At the r²SCAN level, Zr₄SbAs₂P (space group P6̄m2) shows an electronic density of states at the Fermi level N(EF) of 0.28 per eV per atom.

According to r²SCAN, PbYb2AlF9 (space group P-1) has a main component Vzz of the EFG tensor at Pb of -143 ×10²¹ V/m², an asymmetry parameter η of the Pb EFG tensor of 0.03, a main component Vzz of the EFG tensor at Al of 0.46 ×10²¹ V/m², an asymmetry parameter η of the Al EFG tensor of 0.22, a modulus of the aluminum nuclear quadrupole coupling e²Qq/h of 1.63 MHz and a maximum aluminum nuclear quadrupole resonance (NQR) frequency of 0.485 MHz.

At the r²SCAN with HSE06 band edges level, a Ga(Ge) center in orthorhombic Ca₂Ge (growth conditions giving the lowest defect formation energy) shows a defect formation energy of the 0 charge state for EF at the valence band edge of 0.36 eV and a defect formation energy of the -1 charge state for EF at the valence band edge of 0.59 eV.

At the r²SCAN+rVV10 level, TlCuZrTe₂Se (space group Cmcm) shows a cell volume per atom of 26.1 Å^3/atom.

At the HSE level, stannite Cu₂CdSiTe₄ (space group I4̄2m) shows a HSE06 hole complexity factor of 1.9, a mh* in the lightest direction (HSE06) of 0.39 mₑ, a mh* in the heaviest direction (HSE06) of 0.46 mₑ, a min[E_VB1(k) − E_VB2(k)] for the top two valence bands near the VBM (HSE06) of 0.00 eV, an assured HSE06 complexity factor for holes of 1.9 and an assured m*_DOS,h (HSE06) of 0.66 mₑ.

At the HSE level, InSb-IV (space group Cmcm) shows a calculated band gap including spin-orbit coupling of 0.00 eV. In the lab, InSb (cubic, F-43m) shows a band gap of 0.18 eV (300 K).

At the r²SCAN level, the Pd₂B–GaN(0001) interface shows an interface energy E_int of 1.21 J m-2.

At the r²SCAN+rVV10 level, Cs₂OsO₅ (space group Fmm2) shows a main component Vzz of the EFG tensor at Cs of -3.99 ×10²¹ V/m², an asymmetry parameter η of the Cs EFG tensor of 0.01, a modulus of the cesium nuclear quadrupole coupling e²Qq/h of 0.331 MHz and a maximum cesium nuclear quadrupole resonance (NQR) frequency of 0.071 MHz.

According to r²SCAN with HSE06 band edges, a N(O) center in corundum-type In₂O₃ (space group R3̄c) has a zero-phonon line (ZPL) for hole capture at q = -1 of 2.25 eV, a Franck-Condon shift dFC for capture of a hole by a center of charge -1 of 0.77 eV, an average phonon energy for hole capture in charge state -1 of 45 meV, a HR factor S, lower limit (h⁺ capture, charge state -1) of 17.2, a classical barrier for nonradiative hole capture in charge state -1 of 0.72 eV and an Eem (radiative h⁺ capture, initial charge -1) of 1.49 eV.

According to PET-OMat-S (machine-learned potential), a neutral Cu(Ga) center in LaCuZnGa₂ (space group I4̄m2) (25-atom supercell, elemental reference states) has an E_f of 0.88 eV.

At the r²SCAN + SOC level, Cr₃Ir₅ (space group I4/mmm) shows a magnetocrystalline anisotropy constant of -17.2 MJ/m³ and a magneto-crystalline anisotropy energy E_MCA of -3.9 meV per magnetic atom.

According to TPSS, YVNO (space group P4/mmm) (remark: doubtful) has a hole conductivity effective mass (directional harmonic mean) of 2.656 mₑ.

According to GGA-PBEsol, zinc-blende GaSb (space group F-43m) (+3% biaxial strain in the (110) plane) (remark: without LO-TO splitting) has an ω_max(Γ) of 210 cm^-1. In experiments on unstrained GaSb (zinc blende, F-43m), the highest zone-centre phonon is 225.6 cm⁻¹ (Raman scattering).

According to r²SCAN with HSE06 band edges, a V(O) center in BaTi₂O₅ (space group Pnma) (crystallographic site 4c, frac. coords. [0.27, 0.25, 0.72]) (remark: further charges may be stable) has a zero-phonon line (ZPL) for hole capture at q = +1 of 3.72 eV, a Franck-Condon shift dFC for capture of a hole by a center of charge +1 of 0.74 eV, an average phonon energy for hole capture in charge state +1 of 85 meV, a HR factor S, lower limit (h⁺ capture, charge state +1) of 8.7, a classical barrier for nonradiative hole capture in charge state +1 of 3.02 eV and an Eem (radiative h⁺ capture, initial charge +1) of 2.98 eV.

According to r²SCAN, Dy(HCO₂)₃ (space group R3m) has a Dy-projected mean phonon frequency of 129 cm^-1, a H-projected mean phonon frequency of 1683 cm^-1, a C-projected mean phonon frequency of 921 cm^-1 and an O-projected mean phonon frequency of 498 cm^-1.

At the r²SCAN level, Y₃RhZn₂ (space group Cmmm) shows an E_form of -0.56 eV per atom.